DFT results

Task: estimate the r²SCAN result for tetragonal ScAg₄ in I4/m.
Answer: Tc (μ* = 0.10) 0.00 K and Tc (μ* = 0.16) 0.00 K

Q: What does PET-OMat-S (machine-learned potential) give for ZnMg4Se2Te3 in C2/m?
A: The ΔHf is -0.81 eV/atom.

Q: What does r²SCAN give for tetragonal TaRh₂Zn(100) surface in I4/mmm (8.1-Å-thick slab)?
A: The average nearest-neighbor distance is 2.624 Å, the slab thickness d between the centres of the outermost atoms is 6.468 Å and the shortest interatomic contact is 2.592 Å.

As measured, IrSi3 (P63mc) has a volume of 13.57 Å³/atom (diffraction).
Task: estimate the revPBE+D3 result for hexagonal IrSi₃ in P6₃mc.
Answer: atomic volume 14.7 A^3/atom

Q: What does r²SCAN give for tetragonal Mg₄InGa₃ in P4/mmm?
A: The density of electronic states at εF is 0.29 per eV per atom.

When unstrained PtS2 (P-3m1) is measured, the volume is 18.26 Å³/atom (diffraction).
Q: What does r2SCAN+D3(BJ) give for hexagonal PtS₂ in P6₃mc (-0.8% (0001) biaxial strain)?
A: The atomic volume is 19.0 A^3/atom.

Task: estimate the N12 result for PbSnSSe in R3m (at 2 GPa) (remark: without LO-TO splitting).
Answer: maximum zone-center phonon frequency (no LO-TO splitting) 231 cm^-1

Task: estimate the r²SCAN result for Mg2CdO3 in P-3m1.
Answer: specific isochoric heat capacity cv at T = 298 K 0.572 J/g·K